Simulation summary

When fluorite-type AuIn2 (-1% isotropic strain within the (001) plane) is calculated with r2SCAN meta-GGA, the volume is 23 Å³ per atom. In experiments on unstrained AuIn2 (Fm-3m), the volume is 22.91 Å³/atom (diffraction).
We ran DFT-LDA on orthorhombic K2CuAuI4 (#42) (compare: mixture) and found that its volume in LDA is 33.97 Å³ per atom and its formation energy in LDA is -0.714 eV per atom.